Compound; Space group; System; measured; Method; Remark; Result
B2NP; P-4m2; -; -; DFT (PBEsol); doubtful; static dielectric constant 10.4
MnFe3CoB5; P21/m, monoclinic; -; -; DFT (r2SCAN); -; states at Fermi level 0.408 per eV per atom
ScGeTe3; R-3, rhombohedral; -; -; hybrid DFT (HSE06); -; calculated band gap 1.13 eV
HfNi2Si2; Fmmm; -; -; DFT (PBEsol); -; "lattice constant a 5.248 Å; lattice constant b 5.251 Å; lattice constant c 9.598 Å; density 8.841 g/cm³; mean distance to the nearest neighbour 2.365 Å; mean distance from Hf to its 16 nearest neighbours 2.949 Å"
Pd6AuBi; Fm-3m; -; -; DFT (r2SCAN); -; magnetic moment 0.00 μB per atom
SrPdH; P4/mmm; -; -; DFT (r2SCAN); -; formation energy -0.57 eV per atom
Sn(BF4)F; P-1, triclinic; -; -; hybrid DFT (HSE06); -; calculated band gap 6.10 eV
ordered Ta0.25Nb0.75; P4/mmm, tetragonal; cell parameters taken from TaMo3; -; DFT (PBEsol); -; phonon-limited resistivity at 300 K 12.6 μΩ cm
TbTh2Al6; Cmmm, orthorhombic; -; -; DFT (r2SCAN); 4f moments left out; magnetic moment 0.00 μB per atom
Mg2PtGa; P63/mmc; -; -; DFT (r2SCAN); -; "width of the hyperbolic range of photon energy 0.10 eV; chroma C* 4; lightness L* 78; redness a* -3; yellowness b* 2; least plasma energy over polarisations 2.94 eV"
TlAgHgTeSe; Pnma, orthorhombic; -; -; r2SCAN+rVV10; -; volume 28.2 Å³ per atom
pyrargyrite silver thioantimonite; -; -; density = 5.8 g/cm³ (pyrargyrite, specific gravity); DFT (r2SCAN); -; "density 5.63 g/cm³; energy above competing phases 9 meV/atom; cohesive energy 3.07 eV/atom"
Ca in Ga32In4N36; -; -; -; VASP (PBE+U); -; "level above the valence edge 0.6000 eV; barrier to hole capture 0.0179 eV; log10 of the hole capture coefficient -5.64 cm³/s; radiative electron capture coefficient 0.116 10⁻¹³ cm³/s"
NbMoTiVSi4; Pmm2; 1 + 1 superlattice; -; MACE-MPA-0 (machine-learned potential); -; volume 14.5 Å³ per atom
Sc2Fe3Al; P63/mmc, hexagonal; -; -; DFT (r2SCAN); -; "largest atomic moment 2.42 μB; magnetisation 0.00 T; size of the spin polarisation at Fermi level 0.0 %; lead of parallel spins over the best other order -23 meV per magnetic atom"
BiBr3; P-31m; sheet, 2 layers; -; MACE-MPA-0+D3(BJ) (machine-learned potential); -; cleavage energy 0.15 J/m²
BeThB2O6; P21/c, monoclinic; non-spin-polarized; -; DFT (r2SCAN); -; "density 6.22 g/cm³; cohesive energy 6.96 eV/atom"
Sr2GaSbO6; P21/m, monoclinic; -; Sr2GaSbO6 (tetragonal, I4/m): density = 6.22 g/cm³; DFT (r2SCAN); -; "density 6.24 g/cm³; energy above competing phases 30 meV/atom; cohesive energy 5.04 eV/atom"
aluminum-doped 4H-SiC with a doping concentration of 10^19 cm⁻³, grown at 2200 °C, an anion share of 1 and a hydrogen pressure of 10^−1 bar; -; -; -; VASP (PBEsol with hybrid band edges); hydrogen from H2 or its compound with the anion, whichever gives it the lower chemical potential; "log10 of the holes per cm³ 16.63; acceptor level 0.354 eV; log10 of the compensating charge per cm³ 15.56; supersaturation -1.12 eV"
ZrTiGe2Si2; P2, monoclinic; biaxially strained by -0.5% in the (001) plane; -; DFT (PBE); -; volume 16.3 Å³ per atom
Cd2(PO4)(OH); P-1, triclinic; -; -; a hybrid's calculation of manganese's light (HSE06 ΔSCF on r2SCAN+U's structure, scaled to measurement); -; energy of Mn²⁺'s emission 1.84 eV
ZnSO4 (zinc sulphate); I-4, tetragonal; -; "ZnSO4 (Pnma): cohesive energy = 2389 kJ/mol (atomisation enthalpy at 298 K); ZnSO4 (orthorhombic, Pnma): density = 3.8 g/cm³ (298 K)"; DFT (r2SCAN); -; "density 2.99 g/cm³; energy above competing phases 15 meV/atom; cohesive energy 4.18 eV/atom"
CaFe3O6; C2/c, monoclinic; -; -; DFT (r2SCAN); -; "density 4.28 g/cm³; cohesive energy 5.24 eV/atom"
ScAlP2; P3m1, trigonal; 4 GPa; -; hybrid DFT (HSE06); -; calculated band gap 2.46 eV
LaPt5; P6/mmm, hexagonal; -; -; AM05; -; density of states within about 0.2 eV of the Fermi level 0.714 states/eV per atom
CsNa2NbSe4; I-42m, tetragonal; -; -; r2SCAN+rVV10; -; "density 3.76 g/cm³; energy above competing phases 30 meV/atom; cohesive energy 3.78 eV/atom"
antifluorite Li2S; Fm-3m; -; bulk modulus = 52 GPa; DFT (PBEsol); -; bulk modulus 42 GPa
Ta5Zn18; Pmmm; no spin; -; DFT (r2SCAN); -; "density 9.93 g/cm³; cohesive energy 2.91 eV/atom; states at Fermi level 0.334 per eV per atom"
C15b YMgNi4; -; -; -; DFT (r2SCAN); -; "density 6.90 g/cm³; energy above competing phases -41 meV/atom; cohesive energy 4.41 eV/atom; states at Fermi level 0.60 per eV per atom"
YNiAlB; Cmcm, orthorhombic; -; -; DFT (r2SCAN); -; "shear modulus 76 GPa; Young's modulus 193 GPa"
Th(SO4)(TeO3); P21/c, monoclinic; -; -; DFT (r2SCAN); -; calculated band gap 4.79 eV
Pt2ZrIn; Fm-3m, cubic; -; -; r2SCAN, harmonic; -; "lowest optical phonon at Γ (negative if imaginary) by r2SCAN 35 cm⁻¹; highest phonon at Γ without the LO shift by r2SCAN 164 cm⁻¹; lowest phonon among the waves that double the cell (negative if imaginary) by r2SCAN -33 cm⁻¹; frequency of the most imaginary phonon by r2SCAN (negative, or 0 if there is none) -38 cm⁻¹; top of the phonon spectrum by r2SCAN 194 cm⁻¹"